Calculated properties

According to r2SCAN+D3(BJ), Al4S4TeSe [Cm] (-4.5% (100) biaxial strain) has an average volume per atom of 22 Å³/atom.

According to HSE, Ni2PtCo [P4/mmm] (remark: doubtful: it relaxed to a cell whose proportions differ from the given one's by over 8%) has an average volume per atom of 13 Å³/atom.

According to r2SCAN+rVV10, C10H15Br2Cl3O [P2_1] has an average volume per atom of 12 Å³/atom.

According to r2SCAN+rVV10, Na2PbGeTeSe3 [Cm] has an average volume per atom of 26 Å³/atom.

According to r²SCAN, ZrTiZn17 [R3m] has an average volume per atom of 15 Å³/atom.

At the GGA-PBEsol level, IrPtNi2Al4 [I4mm] shows an average volume per atom of 13 Å³/atom.

According to r2SCAN+D3(BJ), Zn2MgCdTe4 [I-4] has an average volume per atom of 31 Å³/atom.

According to r2SCAN+SOC, GaCuHf [P-62m] has an average volume per atom of 16 Å³/atom.

At the r²SCAN level, Sn3ZnSc5 [P6_3/mcm] shows an average volume per atom of 22 Å³/atom.

According to HSE, K2TeAt6 [I4/m] has an average volume per atom of 47 Å³/atom.

At the HSE06+D3 level, CH4N2Se [P-421m] shows an average volume per atom of 14 Å³/atom.

According to r²SCAN, FeZr6Se2 [P-62m] has an average volume per atom of 19 Å³/atom.

According to r²SCAN, In2Ir2CoFeHf2 [P-4m2] has an average volume per atom of 16 Å³/atom.

At the MS0 level, calcite (CaCO3) (P = 16 GPa) shows an average volume per atom of 11 Å³/atom. In the lab, CaCO3 (R-3c) at ambient pressure shows a volume of 12.26 Å³/atom (diffraction).

At the r2SCAN+rVV10 level, SeO2 [Ama2] shows an average volume per atom of 14 Å³/atom. In the lab, SeO2 (P42/mbc) shows a volume of 14.58 Å³/atom (139 K, diffraction).

At the OFR2 level, AlB2-type CrB2 [P6/mmm] (remark: doubtful) shows an average volume per atom of 8 Å³/atom. In experiments on it, the volume is 7.82 Å³/atom (diffraction).